We ran DFT-r2SCAN on Ni2SrBaAs4 (Amm2) and found that its ratio of absorption cross-section to particle volume for a small sphere suspended in water at wavelengths of 400 to 700 nm is 21 μm²/μm³ and its ratio of absorption cross-section to particle volume for a small sphere suspended in water at wavelengths of 700 to 1350 nm is 7.7 μm²/μm³.
We ran DFT-r2SCAN on La2B3Cl (P-6m2) and found that its interband part of Im ε(ω) at a photon energy of 0.5 eV is 20, its interband part of Im ε(ω) at a photon energy of 0.75 eV is 22, its interband part of Im ε(ω) at a photon energy of 1 eV is 22, its interband part of Im ε(ω) at a photon energy of 1.25 eV is 15, its interband part of Im ε(ω) at a photon energy of 1.5 eV is 11 and its interband part of Im ε(ω) at a photon energy of 2 eV is 14.
We ran DFT-r2SCAN on Mo4Sc (I4/m) and found that its ratio of absorption cross-section to particle volume for a small sphere suspended in water at wavelengths of 400 to 700 nm is 9.3 μm²/μm³ and its ratio of absorption cross-section to particle volume for a small sphere suspended in water at wavelengths of 700 to 1350 nm is 3.5 μm²/μm³.
We ran DFT-r2SCAN on RhMg2 (Pnma) and found that its Rh 4d partial density of states at the Fermi level per eV per Rh atom is 0.42.
When K2S3 (Cmc2_1) (under uniaxial strain of +0.8% in the [100] direction) is calculated with GW (G0W0@r²SCAN), the theoretical E_g is 3.2 eV.
When Y2Ni2Sn3 (Cmcm) is calculated with DFT-r2SCAN, the unscreened Drude ħω_p is 2.53 eV, the unscreened plasma energy (minimum over polarisation directions) is 2.33 eV, the energy of the lowest plasmon mode is 14.32 eV, the solar absorptance α_s (opaque) is 48 %, the daylight transmittance of a 10 nm film is 27 % and the bandwidth of hyperbolic dispersion is 0.00 eV.
We ran r²SCAN+rVV10 on CoSb2O3At2 (P-1) and found that its maximum local spin magnetic moment μ_spin within a sphere is 2.41 μB.
When Zn2Au8Cr (C2/m) is calculated with DFT-r2SCAN, the E_f is -0.1 eV per atom.
We ran DFT-HSE06 on the (11-20) ZnCaOS surface (P6_3mc) (slab thickness = 3.7 Å) and found that its mean NN distance is 2.012 Å, its height difference between the highest and lowest nuclei in the film is 2.178 Å and its minimum nearest-neighbour distance is 1.822 Å.
When monoclinic Ga2O3 (100) with a Ba2BiSbO6 (01-12) overlayer, lattice match 2 is calculated with r²SCAN+rVV10, the closest atomic contact across the interface is 1.89 Å.
When ZnCs3I5 (Pnma) is calculated with r²SCAN+rVV10, the theoretical E_g (direct) is 3.69 eV and the theoretical band gap in the presence of spin-orbit coupling is 3.44 eV. In experiments on ZnCs3I5 (Pnma), the optical gap is 4.33 eV (zero-dimensional halide with isolated ZnI4 tetrahedra, diffuse reflectance).
We ran r²SCAN + SOC on holes in ZnGe2F6 (C2/c) and found that its peak τ-scaled power factor σS²/τ at 300 K is 6.6 ×10¹⁰ W/(m K² s), its peak τ-scaled power factor σS²/τ at 600 K is 14 ×10¹⁰ W/(m K² s) and its peak τ-scaled power factor σS²/τ at 900 K is 19 ×10¹⁰ W/(m K² s).
When MgCu2SbS4 (I-42m) is calculated with DFT-r2SCAN, the Bader partial charge averaged over Cu sites is 0.56 e, the Bader partial charge averaged over Mg sites is 1.67 e, the Bader partial charge averaged over Sb sites is 1.26 e and the Bader partial charge averaged over S sites is -1.01 e.
When MoO3 (100)/La2TiO5 (001) is calculated with r²SCAN+rVV10 with HSE06 band edges, the VBO (film relative to the substrate) is -2.07 eV and the CBO (film relative to the substrate) is -3.96 eV.
We ran DFT-r2SCAN on Zn4SiGeSe8 (I-4) and found that its m_e* is 0.41 m_e.
When C4Se6 (P2_1/c) (at 4 GPa) is calculated with r²SCAN+D3(BJ), the direction-averaged hole mass m_h (harmonic mean) is 0.694 m_e.
We ran DFT-r2SCAN on AlAuMn4C2 (P-6m2) and found that its Mn 3d orbital occupancy per atom is 5.6, its occupied Mn 3d band center relative to the Fermi level is -3.08 eV, its Au 5d orbital occupancy per atom is 9.7, its occupied Au 5d band center relative to the Fermi level is -4.91 eV, its Al 3p orbital occupancy per atom is 2.4 and its occupied Al 3p band center relative to the Fermi level is -3.89 eV.
We ran DFT-r2SCAN on InRu4Ti5 (P4/mmm) and found that its ratio of absorption cross-section to particle volume for a small sphere suspended in water at wavelengths of 400 to 700 nm is 7.8 μm²/μm³ and its ratio of absorption cross-section to particle volume for a small sphere suspended in water at wavelengths of 700 to 1350 nm is 3.3 μm²/μm³.
We ran rVV10 on V5MnFe4 (P4/mmm) (remark: doubtful) and found that its total magnetic moment per atom is 0.3 μB/atom.
When Ta2Mg5CaO2N6 (Pm) (share: 15) is calculated with PBE0 with 15% exact exchange, the E_g (PBE0, α = 15%) is 2.83 eV.
When Cs2AgU3S8 (Cm) is calculated with r²SCAN+rVV10, the Drude plasma energy ħΩ_p is 0.38 eV, the root-mean-square Fermi velocity is 1.49 ×10⁵ m/s, the ρ_0 × λ is 558 ×10⁻¹⁶ Ω m², the smallest principal plasma frequency is 0.01 eV, the max. plasma freq. is 0.63 eV and the ρ_0λ along the best axis is 208 ×10⁻¹⁶ Ω m².
We ran r²SCAN+U on BaCoO2 (P3121) and found that its ΔE_hull is 0.0 meV/atom and its volumetric mass density is 5.63 g/cm³.
We ran HSE06+D3 on a freestanding sheet of TiCl2 (Fmm2) (4-layer) and found that its theoretical E_g is 1.3 eV.
We ran TM on tetragonal YC2 (I4/mmm) (-2% uniaxial strain along [110]) and found that its theoretical E_g is 0.0 eV. In experiments on unstrained YC2 (CaC2 type (C11a), body-centred tetragonal, I4/mmm), the band gap is 0 eV (a metal, no gap).